Crystal & Symmetry & System & Method & Remark & Result & observed \\
\hline
anatase (TiO$_2$) & - & +3.38% shear strain between [001] and [100] & HSE06+BSE & - & E$_b$^exc of the direct-exciton ground state 0.332 eV; energy of the first bright exciton 3.683 eV; refractive index at 589 nm including excitonic effects 2.544 & TiO2 (I41/amd): exciton binding = 0.18 eV (for the direct exciton, relative to the direct gap, at 20 K, by photoemission and ellipsometry, on an n-doped single crystal); unstrained TiO2 (anatase, I41/amd): refractive index = 2.5 \\
Fm-3m LaP(100) on P-3m1 Hf2N2S(0001) & - & - & r²SCAN+rVV10 with HSE06 band edges & - & valence band offset ΔE$_v$ (positive if lower in the substrate) 0.875 eV; conduction band offset ΔE$_c$ (positive if lower in the substrate) -0.801 eV & - \\
hexagonal Ti$_2$Fe$_3$P & P6$_3$/mmc & - & DFT (r2SCAN) & - & magnetic moment 0.8 μB per atom & - \\
Cd5SeS4 & R3m & - & r²SCAN+SOC & - & Seebeck coefficient along a at zero doping and T = 600 K -565 μV K⁻¹; Seebeck coefficient along a at zero doping and T = 900 K -413 μV K⁻¹; intrinsic Seebeck coefficient along the c axis at 600 K -1020 μV K⁻¹; intrinsic Seebeck coefficient along the c axis at 900 K -710 μV K⁻¹ & - \\
tetragonal InGaP$_2$(112) [zincblende (110)] on a tetragonal ZnSnAs$_2$(110) substrate, lattice match 3 & - & - & r²SCAN+rVV10 & - & interfacial separation energy per unit area 1.66 J m-2; minimum film–substrate interatomic distance 2.35 Å; interfacial dipole 0.04 eV & - \\
triclinic MoFe$_{11}$C$_4$ & P1 & - & hybrid DFT (HSE06) & - & theoretical band-gap energy 0.0 eV & - \\
SrZrF6 & R-3m & - & DFT (r2SCAN) & - & Bader partial charge averaged over Sr sites 1.79 e; Bader partial charge averaged over Zr sites 2.87 e; Bader partial charge averaged over F sites -0.78 e & - \\
orthorhombic VMnIr$_2$ & Pmm2 & - & DFT (r2SCAN) & - & plasma energy ħω_p 3.17 eV; rms electron group velocity at E$_F$ 2.88 ×10⁵ m/s; ρλ 15.5 ×10⁻¹⁶ Ω m²; smallest principal plasma frequency 2.20 eV; ħω_p (max) 3.81 eV; best-axis ρλ 10.4 ×10⁻¹⁶ Ω m² & - \\
monoclinic K$_2$PtRh$_2$O$_6$ & C2/m & - & DFT (r2SCAN) & - & theoretical direct gap E$_g$^dir 1.97 eV; theoretical band gap including spin-orbit coupling 1.75 eV & - \\
K2MnBr6 & P21/c & - & r²SCAN+U+rVV10 shifted to the HSE06 gap & - & theoretical optical absorption onset relative to E$_g$ 0.27 eV; photon energy hν at the 10 per micron onset of direct absorption 1.42 eV; direct-transition absorption coefficient α(589 nm) 37 per μm; theoretical maximum power conversion efficiency of a 0.5 μm thick solar cell from direct absorption 24.4 % & - \\
monoclinic AgZnAlS$_3$ & Cm & - & DFT (PBEsol) & - & ε$_s$ 9 & - \\
monoclinic BaBiBS$_4$ & P2$_1$/m & - & DFT (r2SCAN) & - & average electron effective mass 0.64 m0 & - \\
tetragonal CeU$_4$O$_{10}$ & I4/mmm & - & r²SCAN+U & - & magnetic moment 0.5 μB per atom & - \\
alpha-ThSi2-type LaSi$_2$ & - & (100) facet & DFT (r2SCAN) & - & surface energy per unit area 1.1 J m-2 & - \\
monoclinic ordered Hf$_{0.5}$Ti$_{0.5}$O$_2$ & P2/c & $\mathrm{Nb_{Hf}}$ & hybrid DFT (HSE06) & further charges may be stable & (+/0) charge transition level above the VBM 3.27 eV; (+/0) charge transition level below the CBM 1.56 eV & - \\
rhombohedral MgTiNi$_2$Sn$_2$ & R3m & - & DFT (r2SCAN) & - & Fermi-level density of states 0.68 per eV per atom & - \\